Simulation summary

LuAl [Cmcm] by r2SCAN+rVV10 => computed band gap Eg 0.00 eV
Li2HgO2 [I4/mmm] by DD-r2SCANH with spin-orbit coupling => computed band gap Eg 2.77 eV
CdCo2Mn3O8 [C2/m] by DFT (r2SCAN) => computed band gap Eg 0.15 eV
antiperovskite Sr₃NSb [Pm-3m], (111) in-plane biaxial strain of +0.8% by mBJ => computed band gap Eg 0.78 eV; vs experimental value: unstrained Sr3NSb (Pm-3m): band gap 1.15 eV (powder, diffuse reflectance)
fluorite-type nickel disilicide, at 20 GPa by DFT-PBEsol => computed band gap Eg 0.00 eV
cinnabar-type mercury(II) selenide by hybrid DFT (HSE06) => computed band gap Eg 1.42 eV; vs experimental value: HgSe (F-43m): band gap 0.0 eV (zero-gap material)
SrCaGaSbO₆ [I-4] by HSE06@PBE => computed band gap Eg 3.50 eV
Ga2AlAs3 [P3m1] by HSE03 => computed band gap Eg 1.53 eV
indium sesquiselenide [P-3m1] by HSE06+D3 => computed band gap Eg 0.46 eV; vs experimental value: In2Se3 (α): band gap 1.2 eV
Cs₂BaSrCl₆ [Fm-3m] by hybrid DFT (HSE06) => computed band gap Eg 6.14 eV
ReO3 [P-31c] by DFT-PBE => computed band gap Eg 0.00 eV; vs experimental value: ReO3 (phase not stated): band gap 0 eV (metallic, no gap)
Zr2Pt2AlSb [Pmn21] by hybrid DFT (HSE06) => computed band gap Eg 1.28 eV